How well do first-principles methods describe Au2O3 (Fdd2)?

Volume: measured: 12.95 Å³/atom (diffraction) | calculated: PET-MAD-S 1.6 (machine-learned potential) 13.22 Å³/atom; HSE06 13.29 Å³/atom; PBEsol 13.11 Å³/atom; CHGNet 0.3.0 (machine-learned potential) 14.17 Å³/atom; AM05 13.11 Å³/atom; PBEsol0 12.77 Å³/atom; r2SCAN 13.25 Å³/atom; vdW-DF-C09 13.05 Å³/atom; PBE 13.91 Å³/atom; LDA 12.63 Å³/atom; PW91 13.8 Å³/atom; MACE-MPA-0+D3(BJ) (machine-learned potential) 13.62 Å³/atom; PET-OMat-S (machine-learned potential) 13.84 Å³/atom; WC 12.98 Å³/atom
Entropy at 300 K: measured: 125 J/(mol K) (standard entropy, 298 K); 125.5 J/(mol K) (standard entropy, 298 K); 126 J/(mol K) (standard entropy, 298 K) | calculated: PET-OMAD-S (machine-learned potential) 110.3 J/(K mol Au2O3); r2SCAN 107.2 J/(K mol Au2O3); PBEsol 108.8 J/(K mol Au2O3)
Heat capacity at 300 K: measured: 114.01 J/(mol K) (heat capacity, 298 K); 114 J/(mol K) (heat capacity, 298 K) | calculated: PET-OMAD-S (machine-learned potential) 96.35 J/(K mol Au2O3); r2SCAN 95.4 J/(K mol Au2O3); PBEsol 95.85 J/(K mol Au2O3)
Formation energy: measured: -13 kJ/mol, or -0.0269 eV/atom (formation enthalpy); -13 kJ/mol, or -0.02695 eV/atom (formation enthalpy, powder, differential scanning calorimetry of thermal decomposition); -12.98 kJ/mol, or -0.02691 eV/atom (formation enthalpy, 298 K); -13 kJ/mol, or -0.027 eV per atom (formation enthalpy, by differential scanning calorimetry) | calculated: r2SCAN -0.144 eV/atom; r2SCANh -0.077 eV/atom; MACE-MPA-0+D3(BJ) (machine-learned potential) -0.162 eV/atom; PBE -0.071 eV/atom; MACE-MPA-0 (machine-learned potential) -0.178 eV/atom; LDA -0.33 eV/atom; PBEsol -0.115 eV/atom; HSE06 0.074 eV/atom; r2SCAN+rVV10 -0.173 eV/atom; WC -0.094 eV/atom; RPBE 0.127 eV/atom; SevenNet-l3i5 (machine-learned potential) -0.034 eV/atom; SevenNet-0+D3(BJ) (machine-learned potential) -0.057 eV/atom; the RPA on formation and cohesion (on r2SCAN's orbitals) -0.02 eV/atom
Density: measured: 10.61 g/cm³; 11.33 g/cm³ | calculated: PBE 10.54 g/cm³; r2SCAN+rVV10 11.32 g/cm³; r2SCAN 11.08 g/cm³; PBEsol 11.19 g/cm³; r2SCANh 11.19 g/cm³; HSE06 11.04 g/cm³